Calculated properties

Ir₂InSn [P4/mmm, No. 123] | LDA (remark: doubtful) | mean Fermi speed 8.789 10⁵ m/s
CsMnGa₂(PO₄)₃·2H₂O [C2/c, No. 15], at 300 K | r2SCAN+U | frequency ω at which the normalized cumulative κ_L reaches 50% 42 cm-1 | frequency ω at which the normalized cumulative κ_L reaches 90% 197 cm-1
BeZnSi₂As₄ [I4̄, No. 82], free carriers (electrons) | r2SCAN+SOC | Seebeck coefficient at 900 K and a carrier concentration of 1e+18 cm⁻³ -659 μV/K | Seebeck coefficient at 900 K and a carrier concentration of 1e+19 cm⁻³ -463 μV/K | Seebeck coefficient at 900 K and a carrier concentration of 1e+20 cm⁻³ -270 μV/K | Seebeck coefficient at 900 K and a carrier concentration of 1e+21 cm⁻³ -117 μV/K
Cs₃ZnCl₅ [I4/mcm, No. 140], free carriers (electrons) | HSE06+SOC | peak τ-scaled power factor σS²/τ at 300 K 2.7 ×10¹⁰ W/(m K² s) | peak τ-scaled power factor σS²/τ at 600 K 7.2 ×10¹⁰ W/(m K² s) | peak τ-scaled power factor σS²/τ at 900 K 13 ×10¹⁰ W/(m K² s)
C15H13N3OS2 [P-1] | r2SCAN+rVV10 | E(VB) − E(VB−1) 0.01 eV
β-AgGaO₂(110) slab, O-terminated, with Ga and O beneath, from the bulk band edges | r2SCAN | surface ionization potential 6.8 eV
Ba3GaAs3 [Cmce] | r2SCAN+rVV10 | electron occupation of the 5p subshell per barium atom 6.0 | occupied Ba 5p band center relative to the valence band maximum -13.18 eV | electron occupation of the 4s subshell per gallium atom 1.1 | occupied Ga 4s band center relative to the valence band maximum -6.71 eV | electron occupation of the 4p subshell per gallium atom 2.1 | electron occupation of the 4s subshell per arsenic atom 1.7
SiTeS [P2₁/c, No. 14], Sb_Si | the study of a defect (r2SCAN+rVV10, against HSE06's band edges) | ΔE_f of the defect at midgap under optimal growth conditions for its formation 1.71 eV
Ca₂ZnFeO₆ [R3̄, No. 148] | HSE06 | largest absolute integrated magnetization in any Fe atomic sphere 3.00 μ_B | largest absolute integrated magnetization in any O atomic sphere 0.19 μ_B | largest absolute integrated magnetization in any Zn atomic sphere 0.11 μ_B
Ti₃SiC₂(0001)/4H-SiC(0001) interface with interstitial fluorine, 3.05×10¹⁴ per cm² | HSE06 (remark: a lone dopant may differ; an idealized interface; the same calculation in r2SCAN failed its lab check on Si and Ge) | change in the conduction-band Schottky barrier with dopant segregation (doped − undoped) -0.50 eV
PbS [P4/ncc, No. 130] | r2SCAN, without spin-orbit coupling, at 300 K | DOS effective mass of electrons m_de 1.36 m_0 | hole DOS mass 2.18 m_0
Ba₄ONF₂ [P2/m, No. 10] | r2SCAN | mean Ba Bader volume 27.0 Å3 | mean O Bader volume 16.7 Å3 | mean N Bader volume 19.6 Å3 | mean F Bader volume 15.6 Å3
Sr₂PtSb₂ [Cmc2₁, No. 36] | r2SCAN | computed min. direct gap 1.00 eV
L12 Fe₃Ge, +2% uniaxial strain along [001], other dimensions held | LDA | average DOS within approximately ±0.2 eV of the Fermi level 1.059 states/eV per atom | mean Fermi speed 1.918 10⁵ m/s | spin polarisation near the Fermi level -47.60 % | max. atomic spin moment m_s 1.948 μ_B | magneto-crystalline anisotropy energy per atom (positive values indicate an easy axis) 0.029 meV per atom | MAE density (easy axis if positive) 0.410 MJ/m³; vs experiment: unstrained Fe3Ge (Pm-3m): ordered moment 2.2 μB (for Fe, magnetization and Mossbauer spectroscopy)
SrAlTaO₅ [C2/c, No. 15] | Boltzmann equation in r2SCAN | proportion of κ_L due to wave-like phonon tunnelling at 300 K (Boltzmann equation, r2SCAN) 9.27 % | lattice thermal conductivity anisotropy κ_max/κ_min at 300 K (r2SCAN) 1.82 | lattice thermal conductivity along the least conductive direction at 300 K (r2SCAN) 3.22 W/m-K | mean fractional phonon linewidth ⟨Γ/ω⟩ at T = 300 K from r²SCAN 2.3 % | mean κ_lat at T = 300 K obtained by solving the phonon Boltzmann equation with r2SCAN force constants 4.38 W/m-K
YMoN₃ [C2/c, No. 15], at 600 K | r2SCAN | 100 × F_cubic/F_harmonic at classical thermal displacements 18 | percentage contribution of four-phonon processes to the scattering of heat-carrying phonons 10 | percentage contribution of tunneling to thermal conductivity 18
PtSn (101̄0)/Ti₂AlC (0001) interface | r2SCAN+rVV10 | separation work 3.51 J/m² | shortest nearest-neighbour distance across the interface 2.58 Å | work function difference (film minus the substrate) -0.27 eV
Na₂Se (111)/InP (111)B junction, coincidence cell 2 | r2SCAN+rVV10 with HSE06 band edges | valence band lineup (film measured from the substrate) -1.30 eV | conduction band lineup (film measured from the substrate) 0.267 eV
KScHBP₂O₉ [P1̄, No. 2] | r2SCAN | E_hull 0.0 meV per atom | energy of cohesion 5.70 eV/atom | crystal density 2.79 g/cm^3
Ba₄AsSe₂I [P2/m, No. 10] | r2SCAN+rVV10 | electron density-of-states effective mass 0.53 m_0 | effective density of states in the conduction band at 300 K 9.7e+18 cm⁻³ | CB1–CB2 separation 1.39 eV | effective mass of a hole (m*_h) 0.73 m_0 | density-of-states mass m_d* for holes 1.0 m_0 | N_v at 300 K 2.7e+19 cm⁻³
CaNbAl₁₁ [C2/m, No. 12] | r2SCAN | (ρλ)_max (worst transport axis) 26.6 ×10⁻¹⁶ Ω m²
Ca2TiO4 [Pnma], interstitial O | r2SCAN with HSE06 band edges | photoluminescence linewidth at 300 K for recombination of a valence-band hole with the defect in charge state -2 0.66 eV
FeCo₄(101) slab [I4/m, No. 87], 7.6 Å film | WC (remark: doubtful: it includes the strain energy of another functional's geometry) | γ_surf 3.2 J/m²
Lu₅Si₃ [P6₃/mcm, No. 193] | r2SCAN | intraband plasma frequency 2.09 eV | Fermi velocity v_F (rms) 2.82 ×10⁵ m/s | figure of merit ρ_0λ 36.1 ×10⁻¹⁶ Ω m² | ω_p,min 2.07 eV | largest principal value of ω_p 2.13 eV | resistivity × MFP along the best axis 31.0 ×10⁻¹⁶ Ω m²